a learned potential, harmonic, at constant volume, without any electrons' part, on a structure that the potential relaxed and DFT didn't predicts that spinel MgIn2O4 has a MLIP harmonic C_V(298 K) of 135.1 J/(mol K).
r²SCAN predicts that La21Cr8C12Sb7 [Fm-3m] has a hull distance of 0.0 meV/atom, an E_coh of 5.26 eV atom⁻¹, a density of states at the Fermi energy of 0.64 per eV per atom, an unrenormalised electronic heat capacity coefficient of 72.5 mJ/(mol K²), a mass density of 6.32 g/cm^3 and a formation energy with SOC of -0.682 eV atom⁻¹.
PBEsol+DMFT predicts that CoPdSb2 [P-3m1] has an electronic specific heat coefficient C_el/T of 7.568 mJ/(mol K²).
r²SCAN gives zeta-Cu10Sn3 [P6_3/m] a hull distance of 31 meV/atom, an E_coh of 3.72 eV atom⁻¹, a density of states at the Fermi energy of 0.22 per eV per atom, an unrenormalised electronic heat capacity coefficient of 6.6 mJ/(mol K²), a mass density of 9.13 g/cm^3 and a formation energy with SOC of 0.033 eV atom⁻¹. In the lab, Cu10Sn3 (ζ-bronze, P63) shows a density of 8.95 g/cm³ (directly measured density).
r²SCAN predicts that Ru2ZnAl3 [P4/mmm] has a hull distance of 64 meV/atom, an E_coh of 4.73 eV atom⁻¹, a density of states at the Fermi energy of 0.24 per eV per atom, an unrenormalised electronic heat capacity coefficient of 3.36 mJ/(mol K²) and a mass density of 7.06 g/cm^3.
LDA gives CaO [P6_3/mmc] a lowest optical phonon frequency at Γ (imaginary shown as negative) of 203.1 1/cm, an average linear CTE at 300 K of 8.270 10⁻⁶/K, a linear thermal expansion coefficient perpendicular to the c axis at 300 K of 6.934 10⁻⁶/K, a CTE ∥ c at 300 K of 10.94 10⁻⁶/K, a mode-averaged Grüneisen parameter at T = 300 K of 1.162 and a C_P(T = 300 K) of 41.42 J/(mol K). In the lab, CaO (Fm-3m) shows a linear thermal expansion coefficient of 13 10⁻⁶/K (ceramic, 298 to 673 K, 96.3% dense), a Grüneisen parameter of 1.35 (300 K) and a heat capacity of 42 J/(mol K) (298.15 K, evaluated compilation). In the lab, CaO (NaCl type, Fm-3m) shows a linear thermal expansion coefficient of 12.9 10⁻⁶/K and a linear thermal expansion coefficient of 13.6 10⁻⁶/K (mean coefficient on heating, labelled alpha-1000).
Eliashberg theory (on r2SCAN's linear response, with PBEsol's spin-orbit correction) predicts that LuCu2 [I4/mmm] has a Sommerfeld coefficient γ (r2SCAN, SOC-corrected where applicable) of 2.95 mJ/(mol K²), an anisotropic Eliashberg Tc with the r2SCAN functional (incl. SOC correction, if any) of 0.0 K, an electron-phonon coupling constant λ of 0.23, an isotropic Eliashberg T_c (r2SCAN, SOC-corrected where applicable) of 0.0 K, a r2SCAN λ⟨ω²⟩ with spin-orbit correction where applied of 47 meV² and an Allen–Dynes logarithmic average frequency of 11.9 meV. When LuCu2 (Imma) is measured, the Sommerfeld coefficient is 5.7 mJ/(mol K²) (from 1.5 to 300 K, from the heat capacity, on a polycrystal).
r²SCAN predicts that Pd2AgZn5 [I4/mmm] has a hull distance of 60 meV/atom, an E_coh of 2.60 eV atom⁻¹, a density of states at the Fermi energy of 0.27 per eV per atom, an unrenormalised electronic heat capacity coefficient of 5.12 mJ/(mol K²) and a mass density of 9.32 g/cm^3.
harmonic phonons (r2SCAN+U, with PBEsol+U's Born charges) predicts that CaMnO3 [Pnma] has a r2SCAN+U top-to-bottom frequency ratio of the first phonon gap (1 if gapless) of 1.14, a zero-point vibrational energy (ZPVE) calculated with r2SCAN+U of 68.3 meV/atom, a S_vib (298 K, r2SCAN+U) of 84.0 J/(mol K) and a phonon heat capacity at 298 K in the harmonic approximation (r2SCAN+U) of 95.0 J/(mol K).
r²SCAN gives TiSn2 [I4/mcm] a hull distance of 69 meV/atom, an E_coh of 3.92 eV atom⁻¹, a density of states at the Fermi energy of 0.37 per eV per atom, an unrenormalised electronic heat capacity coefficient of 2.61 mJ/(mol K²), a mass density of 6.78 g/cm^3 and a formation energy with SOC of -0.182 eV atom⁻¹.
r²SCAN gives Ag2Cu2F7 [Fd-3m] a hull distance of 0.0 meV/atom, an E_coh of 3.38 eV atom⁻¹, a density of states at the Fermi energy of 0.63 per eV per atom, an unrenormalised electronic heat capacity coefficient of 16.3 mJ/(mol K²) and a mass density of 5.69 g/cm^3.
r2SCAN+rVV10 gives HfP2Se6 [R3] a vibrational contribution to the entropy at 50 K of 49.5 J/(mol K), a vibrational contribution to the entropy at 100 K of 125.1 J/(mol K), a vibrational contribution to the entropy at 200 K of 238.5 J/(mol K), a vibrational contribution to the entropy at 298 K of 316.8 J/(mol K), a vibrational contribution to the entropy at 600 K of 465.3 J/(mol K) and a vibrational contribution to the entropy at 1000 K of 577.8 J/(mol K).
PET-OMat, harmonic, at constant volume, on a structure that the potential relaxed and DFT didn't gives RhNb2O7 [P2_1/c] a MLIP harmonic C_V(298 K) of 189 J/(mol K).
r²SCAN predicts that Hf2ZrCo4Si4 [Immm] has a hull distance of 16 meV/atom, an E_coh of 5.85 eV atom⁻¹, a density of states at the Fermi energy of 0.42 per eV per atom, an unrenormalised electronic heat capacity coefficient of 10.8 mJ/(mol K²), a mass density of 8.70 g/cm^3 and a formation energy with SOC of -0.763 eV atom⁻¹.
PBEsol+DMFT gives Ta2Mo [C2/m] an electronic specific heat coefficient C_el/T of 6.045 mJ/(mol K²).
r²SCAN predicts that Sc4Pd2ZnGa [R-3m] has a hull distance of 23 meV/atom, an E_coh of 4.29 eV atom⁻¹, a density of states at the Fermi energy of 0.60 per eV per atom, an unrenormalised electronic heat capacity coefficient of 11.36 mJ/(mol K²) and a mass density of 5.99 g/cm^3.